Calculated properties

TaPtSe4 (space group C2/m), at 3 GPa / PBE+D3(BJ) / calculated band gap: 0.00 eV
HfSSe (space group P3m1, no. 156) / HSE06@PBE / calculated band gap: 1.35 eV
AcCuOSe (space group P4/nmm, no. 129) / r²SCANh / calculated band gap: 2.43 eV
ferric selenide (Fe<sub>2</sub>Se<sub>3</sub>) (space group Imm2, no. 44) / r²SCAN / calculated band gap: 0.64 eV
zinc-blende SiGe (space group F-43m) / r²SCAN / calculated band gap: 0.78 eV; vs observed: Si0.5Ge0.5 (alloy, amorphous): optical gap = 1.43 eV (film, hydrogenated a-Si,Ge:H, about 50 at.% Ge, magnetron sputtered, Tauc plot)
Sr<sub>2</sub>ScNbO<sub>6</sub> (space group Amm2, no. 38), -3% biaxial strain parallel to (010) / HSEsol / calculated band gap: 2.43 eV
CdSnSeTe (space group P3m1, no. 156) / HSEsol / calculated band gap: 0.00 eV
TlHgF<sub>3</sub> (space group R3c, no. 161) / HSE / calculated band gap: 3.88 eV
2H-elemental silicon, +2.25% shear, axes [1-100] and [11-20] / RPBE / calculated band gap: 0.31 eV; vs observed: unstrained Si (4-layer polytype, P63/mmc): band gap = 1.2 eV (optical transmission)
Zn<sub>5</sub>S<sub>3</sub>Te<sub>2</sub> (space group C2, no. 5), uniaxially strained by +3% along [010] / HSE06@PBE / calculated band gap: 2.44 eV
double perovskite Rb<sub>2</sub>AgSbCl<sub>6</sub> / HSE / calculated band gap: 2.24 eV
Cs<sub>2</sub>HgGePo<sub>4</sub> (space group I-42m, no. 121) / HSE / calculated band gap: 0.73 eV